Calculated properties

B2 CdAg / PET-OMAD-S (machine-learned potential) / volume per atom: 18.1 Å³ per atom; vs measured: volume 18.46 Å³/atom (diffraction)
barium samarium palladium oxide BaSm₂PdO₅ (P4/mbm) / r²SCAN / volume per atom: 14.6 Å³ per atom; vs measured: volume 14.52 Å³/atom (diffraction)
SrGd₂B₂N₄ (Immm) / r²SCAN / volume per atom: 13.1 Å³ per atom
RhO2 (P42/mnm), at 1.5 GPa / MACE-MPA-0 (machine-learned potential) / volume per atom: 10.8 Å³ per atom
Na2NiO2 (Cmc21) / r²SCAN+rVV10 / volume per atom: 11.5 Å³ per atom; vs measured: volume 11.84 Å³/atom (diffraction)
SrAgP (P-6m2) / r²SCAN / volume per atom: 23.6 Å³ per atom; vs measured: SrAgP (P63/mmc): volume 23.09 Å³/atom (diffraction)
cesium gallium fluoride Cs₃GaF₆ (Fm-3m) / r²SCAN / volume per atom: 20.7 Å³ per atom; vs measured: volume 21.08 Å³/atom (diffraction)
cesium gold selenide Cs₃AuSe (Cmcm) / GGA-PBE / volume per atom: 54.0 Å³ per atom